r²SCAN predicts that Si (111) contacted by CrSi, with Mg segregated at the interface has an interfacial energy per unit area (γ$_{int}$) of 0.89 J/m².

r²SCAN predicts that Ga$_3$InPt$_2$Sc$_2$ (Cm) has an average interband contribution to Im(ε) in the 800–2500 nm range of 28.

strained cells' levels (r²SCAN, without spin-orbit coupling) gives AgI$_4$Rb$_5$ (I4/mmm) a hole deformation potential of 1.0 eV.

r²SCAN+rVV10 predicts that AgBiCa$_2$ (P4/mmm) has an average net Bader charge per Ca atom of 1.35 e, an average net Bader charge per Ag atom of -1.11 e and an average net Bader charge per Bi atom of -1.58 e.

r²SCAN+rVV10 gives RbKHI₃ (Cmcm) a distance between the nearest hydrogen and iodine atoms of 1.92 Å, a distance between the nearest potassium and iodine atoms of 3.32 Å and a distance between the nearest rubidium and iodine atoms of 3.51 Å.

In experiments on B11Ba4FO20 (Cmc21), the volume is 12.04 Å³/atom (296 K, diffraction). HSE06 gives B$_{11}$Ba$_4$FO$_{20}$ (Cmc2$_1$) a cell volume per atom of 12.2 Å^3/atom.

r²SCAN predicts that Ca3Pd2 (R-3) (at 600 K) has a cubic-to-harmonic force ratio in percent at classical thermal displacements of 27, a four-phonon scattering as a percentage of all scattering of heat-carrying phonons of 11 and a coherence contribution to lattice thermal conductivity in percent of 29.

HSE06 predicts that calcium perrhenate (P$\bar{3}$m1) has a computed band gap of 5.47 eV.

HSE06 gives PtRu$_2$ (P$\bar{6}$2m) (remark: doubtful: it includes the strain energy of another functional's geometry) a formation enthalpy of 0.11 eV per atom.

r²SCAN predicts that Ga$_6$IrMg$_2$ (P$\bar{3}$m1) has a DOS(E$_F$) (with SOC) of 0.30 per eV per atom.

r²SCAN+rVV10 gives CrO$_6$Pb$_3$ (Cmc2$_1$) an average Bader volume of Pb of 22.6 Å^3, an average Bader volume of Cr of 7.3 Å^3 and an average Bader volume of O of 15.6 Å^3.

r²SCAN+rVV10 with HSE06 band edges gives a Li-on-Sr substitution in strontium indium sulfide (Fddd) (site 8b at 0.12 0.12 0.62, in the growth that favours it most) (remark: further charges may be stable) a defect formation energy at mid-gap of 1.05 eV.